* rutile TiO2 (space group P42/mnm), F on O's site next to a vacancy of O: HSE06 hybrid DFT (remark: sensitive to the host's soft mode; shallow levels aren't counted) lowest stable charge state q_min 0 e
* CaIrPdGe₂ (space group I4̄m2, no. 119): r2SCAN meta-GGA Ca-site V_zz -1.37 ×10²¹ V/m², (V_xx − V_yy)/V_zz at the Ca site 0.00, unsigned quadrupole coupling constant (QCC) of Ca 1.35 MHz, maximum calcium nuclear quadrupole resonance (NQR) frequency 0.289 MHz, Pd-site V_zz 2.67 ×10²¹ V/m², (V_xx − V_yy)/V_zz at the Pd site 0.00
* CaLa₂Sn₅ (space group Cmcm, no. 63): r2SCAN meta-GGA unscreened plasma energy of the conduction electrons 2.27 eV, lowest-energy plasmon 13.01 eV, Q_LSP (−ε′/ε″) at 633 nm 0.12, solar absorptivity of the opaque material 41 %, T_lum (film thickness 10 nm) 20 %, spectral width of the indefinite-permittivity range 0.00 eV
* LaY₇Sc₂ (space group Immm, no. 71): r2SCAN meta-GGA La 5d PDOS per atom integrated over occupied states 2.6, E_F-referenced center of mass of the occupied La 5d partial DOS -0.98 eV, La 4f PDOS per atom integrated over occupied states 0.1, E_F-referenced center of mass of the occupied La 4f partial DOS -0.45 eV, Y 4d PDOS per atom integrated over occupied states 2.1, E_F-referenced center of mass of the occupied Y 4d partial DOS -0.84 eV
* YCo₃O₆ (space group C2/m, no. 12): r2SCAN meta-GGA volume per atom 10.7 Å^3/atom
* Mg₂CdTeSe₂ (space group Cmc2₁, no. 36), negative charge carriers (e⁻): HSE06 + spin-orbit coupling thermoelectric power at 900 K and a carrier density of 1e+18 cm⁻³ -420 uV/K, thermoelectric power at 900 K and a carrier density of 1e+19 cm⁻³ -229 uV/K, thermoelectric power at 900 K and a carrier density of 1e+20 cm⁻³ -81 uV/K
* HfSn₄S₄Se₆ (space group P3m1, no. 156), -1% (0001) biaxial strain: evGW@r²SCAN theoretical energy band gap 1.31 eV
* Cs3AgSi4 (space group Pmmn): r²SCAN + spin-orbit coupling spin splitting of the valence band 0.00 meV, valence-band linear Rashba/Dresselhaus spin-splitting coefficient 0.00 eV Å, conduction-electron spin splitting 0.00 meV, conduction-band spin-splitting coefficient α 0.00 eV Å
* Y₄Zr₃O₁₂ (space group P1̄, no. 2), vacant O site, crystallographic site 2i, (x, y, z) = (0.17, 0.43, 0.57): r²SCAN with HSE06 band edges (remark: further charges may be stable) PL band width W(300 K) for hole capture by the +1 state 0.69 eV
* Ru3RhAl4 (space group P4/mmm): HSE06 hybrid DFT (remark: doubtful: it includes the strain energy of another functional's geometry) formation energy -0.98 eV atom⁻¹
* LaY₃Mg₆ (space group P2₁/m, no. 11): r2SCAN meta-GGA shortest Mg–Mg distance 3.18 Å, minimum Y–Mg interatomic distance 3.20 Å, minimum La–Mg interatomic distance 3.25 Å
* Na2In2GeS6 (space group Cc): HSE06+D3 total magnetic moment per atom 0.00 μ_B/atom
* a-La₄₀O₆₀, Fe-for-La substitution, mean of the individual site values: r2SCAN meta-GGA (remark: the same calculation in HSE06 failed its lab check; a learned potential made the glass) (+/0) thermodynamic transition level above the valence band edge 0.80 eV, (0/−) thermodynamic transition level above the valence band edge 2.38 eV, (−/2−) thermodynamic transition level above the valence band edge 3.16 eV
* MoSi2N4 on PbI2: r²SCAN+rVV10 with HSE06 band edges (remark: this method failed a lab check: barrier for holes) valence band offset (PbI₂ relative to MoSi₂N₄) -0.820 eV
* A15 Ti₃Ir (space group Pm3̄n, no. 223), Zn-for-Ti substitution, dopant: Zn, 8.33%: optB86b-vdW electronic density of states near the Fermi level (within about 0.4 eV) 1.197 states/eV per atom
* CaScNi₂Si₄ (space group Amm2, no. 38): r2SCAN meta-GGA unscreened plasma energy of the conduction electrons 4.75 eV, lowest bare plasma energy over all polarisations 3.55 eV, lowest-energy plasmon 16.86 eV, solar absorptivity of the opaque material 47 %, T_lum (film thickness 10 nm) 28 %, spectral width of the indefinite-permittivity range 0.00 eV
* Os₃Hf gate electrode on a-Al₂O₃: r2SCAN meta-GGA (remark: a learned potential made the glass) work function Φ of the detached electrode 3.82 eV, unrelaxed work of adhesion 2.62 J/m2
* Ni₄Cu₁₄Be₁₆TlBi (space group P4mm, no. 99): PBEsol, for its lowest face surface formation energy per unit area 0.32 J/m2, work function Φ 4.13 eV
* cubic CaZrO3 (space group Pm-3m), on the r2SCAN structure: AFQMC crystal cohesive energy 6.68 eV atom⁻¹
* CaPdPtIn₅ (space group Imm2, no. 44): r2SCAN meta-GGA ρλ along the worst axis 22.6 ×10⁻¹⁶ Ω m²
* Fe₅Ni₆Si (space group Pmmm, no. 47): r2SCAN meta-GGA largest atom-resolved magnetic moment 2.98 μ_B, magnetisation μ_0M 1.52 T, absolute spin polarisation at the Fermi level 53 %, energetic preference for ferromagnetism over the lowest-lying alternative ordering 13 meV per magnetic atom
* Na₃MnNp₂Se₆ (space group C2/m, no. 12): r²SCAN+rVV10 electron band mass 5.50 m0
* MgTiPt₂ (space group P4/mmm, no. 123): r2SCAN meta-GGA abs(m_spin) on Ti (SOC) 0.55 μ_B
* BiAlBr₆ (space group P1̄, no. 2): r²SCAN+rVV10 volume per atom 32.5 Å^3/atom [experiment: volume 33.22 Å³/atom (diffraction)]